GaPt2CaSr (Imm2, #44)
functional: PET-MAD-S 1.6 (machine-learned potential)
V/N: 22.5 Å3/atom

potassium hexaiodotellurate(IV) (K2TeI6) (P21/c, #14)
functional: r2SCAN+rVV10
V/N: 41.1 Å3/atom

cadmium germanium diphosphide chalcopyrite
functional: HSEsol
V/N: 21.9 Å3/atom
experiment: volume = 22.15 Å³/atom (diffraction)

SrScO (Cmcm)
functional: DFT (PBEsol)
V/N: 25.0 Å3/atom

B2 FeV
functional: r2SCAN meta-GGA
V/N: 12.7 Å3/atom
experiment: volume = 12.32 Å³/atom (diffraction)

AuPdAgF6 (P42nm, #102)
functional: r2SCAN meta-GGA
V/N: 15.1 Å3/atom

Sn2Rh3Ge (P-6, #174)
functional: r2SCAN meta-GGA
V/N: 18.4 Å3/atom

Y3FeAg (P21/m)
functional: r2SCAN meta-GGA
V/N: 25.4 Å3/atom

Ba2CaMoO6 (C2/m)
functional: PET-OMat-S (machine-learned potential)
V/N: 15.2 Å3/atom
experiment: Ba2CaMoO6 (Fm-3m): volume = 14.71 Å³/atom (diffraction)

AlFe3Ta2 (P63/mmc, #194)
functional: r2SCAN meta-GGA
V/N: 13.7 Å3/atom

InZrF5 (Cmce)
functional: r2SCAN meta-GGA
V/N: 15.1 Å3/atom

LaCoAl3 (Pnma)
functional: r2SCAN meta-GGA
V/N: 18.6 Å3/atom

NiYGe2 (Amm2, #38)
functional: r2SCAN meta-GGA
V/N: 20.3 Å3/atom

vanadium(IV) oxide(M2)
functional: r2SCAN+U
V/N: 9.9 Å3/atom
experiment: volume = 11.42 Å³/atom (diffraction)

InGaAlP3 (I4mm)
functional: r2SCAN meta-GGA
V/N: 19.3 Å3/atom

PtCrV6 (Amm2, #38)
functional: r2SCAN meta-GGA
V/N: 13.2 Å3/atom

Cu2Au5Zn5 (C2/m)
functional: r2SCAN meta-GGA
V/N: 15.0 Å3/atom

Sn15In31MoSbTe16 (P1, #1)
functional: r2SCAN+rVV10
V/N: 35.7 Å3/atom

Hg2CdTeSe2 (Cmc21)
functional: r2SCAN+rVV10
V/N: 30.7 Å3/atom

Cs3CeSc2S6 (C2/m)
functional: r2SCAN+rVV10
V/N: 27.5 Å3/atom

LiTlNpSe3 (Cmcm)
functional: r2SCAN+rVV10
V/N: 26.4 Å3/atom

AlIn3P2AsSb (P1), +2% uniaxial strain along [010]
functional: r2SCAN meta-GGA
V/N: 27.2 Å3/atom

vanadium(IV) sulfide (VS2) (R-3m, #166)
functional: rev-vdW-DF2
V/N: 16.9 Å3/atom

ZnCd2BeTe4 (R3m, #160), (0001)-plane biaxial strain: +1%
functional: DFT (PBEsol)
V/N: 29.8 Å3/atom

Ti2CuAl2 (I4mm)
functional: EAM (force field)
V/N: 16.3 Å3/atom

Ru3CoW (Cm, #8), +1% uniaxial strain parallel to [001]
functional: DFT (PBEsol)
V/N: 13.2 Å3/atom

LiSb3O4Br2 (Amm2, #38)
functional: r2SCAN meta-GGA
V/N: 17.6 Å3/atom

ReTaTi4 (P4/mmm, #123)
functional: r2SCAN meta-GGA
V/N: 16.8 Å3/atom

PtRh3Ru2 (Cmcm, #63)
functional: r2SCAN meta-GGA
V/N: 13.9 Å3/atom

RuFe (P-6m2, #187)
functional: r2SCAN meta-GGA
V/N: 12.9 Å3/atom

V2U2CuKO12 (Pc, #7)
functional: r2SCAN meta-GGA
V/N: 16.0 Å3/atom

Fe4Ta2O9 (Cc)
functional: r2SCAN+U
V/N: 11.3 Å3/atom